First-principles data

triclinic Li1 Si1 Te2 (space group P-1) | r2SCAN+rVV10 | volume: 27 Å³ per atom
Pd2LiCd5 (space group Cmmm) | DFT (PBEsol) | volume: 17 Å³ per atom
Ni0.75Zn0.25Pt (space group P4/mmm), substitutionally disordered alloy | DFT (r2SCAN) | volume: 13 Å³ per atom
monoclinic Br6 Pu2 Y1 (space group C2/m) | r2SCAN+rVV10 | volume: 31 Å³ per atom
greenockite (CdS), -1.5% uniaxial strain along [1-100] | HISS+SOC | volume: 25 Å³ per atom [measured: unstrained CdS (P63mc): volume = 25.12 Å³/atom (diffraction)]
monoclinic Au1 Pd3 Pt8 (space group C2/m) | MACE-MPA-0 (machine-learned potential) | volume: 16 Å³ per atom
triclinic Ni1 S6 V3 (space group P-1) | DFT (r2SCAN) | volume: 17 Å³ per atom
orthorhombic Pb1 Si5 Sn2 (space group Cmm2) | DFT-LDA | volume: 24 Å³ per atom
hexagonal Ag1 Ba1 Bi1 (space group P63/mmc) | r2SCAN+rVV10 | volume: 33 Å³ per atom [measured: volume = 32.39 Å³/atom (diffraction)]
monoclinic Mo1 Ta3 W1 (space group C2/m) | DFT (r2SCAN) | volume: 17 Å³ per atom
monoclinic In4 S3 Zn1 (space group P2/c) | DFT (r2SCAN) | volume: 22 Å³ per atom
tetragonal AgInS2 | DFT (PBEsol) | volume: 24 Å³ per atom [measured: volume = 24.16 Å³/atom (diffraction)]
tetragonal In2 S8 Zn5 (space group I-4m2) | DFT (r2SCAN) | volume: 22 Å³ per atom
MnZn3Te4 (space group P-42m) | HISS | volume: 30 Å³ per atom
tetragonal Ag1 Lu1 Se2 (space group P-421m) | PET-OMat-S+D3(BJ) (machine-learned potential) | volume: 22 Å³ per atom
cubic Au2 Ga1 Mn1 (space group Fm-3m) | hybrid DFT (HSE06) | volume: 17 Å³ per atom
Ac3N3Br (space group R-3) | r2SCAN+rVV10 | volume: 26 Å³ per atom
tetragonal Nb2 Ru1 Ti2 (space group I4/mmm) | DFT (PBEsol) | volume: 16 Å³ per atom
tetragonal Ge3 Se2 Sn1 Te2 (space group P4mm), -0.8% uniaxial strain along [110] | PET-OMat-S (machine-learned potential) | volume: 27 Å³ per atom
Mo10Si6C (space group P-31m) | DFT (PBEsol) | volume: 14 Å³ per atom
Ge | hybrid DFT (HSE06) | volume: 23 Å³ per atom [measured: volume = 22.63 Å³/atom (diffraction)]
La3Ru8B6 (space group Fmmm) | DFT (r2SCAN) | volume: 14 Å³ per atom
Pd | GFN1-xTB (tight binding) | volume: 16 Å³ per atom [measured: volume = 14.71 Å³/atom (diffraction)]
orthorhombic Ca1 Ga2 Ni5 (space group Immm) | DFT (r2SCAN) | volume: 14 Å³ per atom